Calculated properties

When magnesium monoxide (MgO) is calculated with PET-OMAD-S (machine-learned potential), the isotropically averaged linear thermal expansion coefficient (TEC) at 300 K is 10.96 ×10⁻⁶ K⁻¹, the macroscopic Grüneisen parameter at 300 K is 1.607, the constant-pressure heat capacity (Cp) at 300 K is 37.92 J/(mol K) and the entropy at 298.15 K is 27.76 J/(mol K). When it is measured, the linear thermal expansion coefficient is 10.5 10⁻⁶/K (300 K, handbook value), the Grüneisen parameter is 1.52 (thermodynamic properties analysis), the heat capacity is 37.15 J/(mol K) (periclase, 298 K) and the standard entropy is 26.95 J/(mol K) (298 K, microcrystal). We ran DFT-PBEsol on cubic LiNaS (F-43m) and found that its isotropically averaged linear thermal expansion coefficient (TEC) at 300 K is 28.05 ×10⁻⁶ K⁻¹, its constant-pressure heat capacity (Cp) at 300 K is 70.56 J/(mol K) and its entropy at 298.15 K is 82.89 J/(mol K).